{"formula": "Hg (R-3m, hexagonal axes, 3 atoms per cell, diffraction)", "source": "lab-measured", "unit cell volume [Å³]": 69.22}